r²SCAN gives PtCdIn (space group P42/mmc, tetragonal) a formation energy of -0.46 eV/atom.
r²SCAN gives W2Si3 (space group I4/mmm) (on the lattice of W2Al3) a theoretical band gap of 0.00 eV.
PET-OMAD-S (machine-learned potential) gives Mg3BiSb (space group C2/m, monoclinic) a volume of 26.6 Å³/atom.
r²SCAN gives Ge3Te2Se (space group P3m1, trigonal) a density of 5.77 g/cm³ and a cohesive energy of 3.18 eV/atom.
r2SCAN+rVV10 predicts that Ba3Cu2Cd2Sb4 (space group P-3m1, trigonal) has a volume of 30.2 Å³/atom.
r²SCAN predicts that RbAu3Se2 (space group P-3m1, trigonal) has an electronic permittivity of 5.89, a lowest optical vibration at Γ of 35 cm⁻¹ and a highest vibration at Γ, with the longitudinal shift of 245 cm⁻¹.
PET-OMAD-S (machine-learned potential) predicts that ordered ZnSe0.5Te0.5 (space group P-4m2, tetragonal) has a shear modulus (Hill average) of 25.34 GPa, a Young's modulus (Hill average) of 65.92 GPa, an elastic constant C11 of 98.26 GPa, an elastic constant C12 of 24.35 GPa, an elastic constant C13 of 43.66 GPa and an elastic constant C33 of 76.49 GPa.
PET-OMAD-S (machine-learned potential) predicts that Y2AlSi2 (space group Immm, orthorhombic) (uniaxial [010] strain of +3%) has a volume of 20.1 Å³/atom. Experiment gives unstrained Y2AlSi2 (Immm) a volume of 20.17 Å³/atom (diffraction).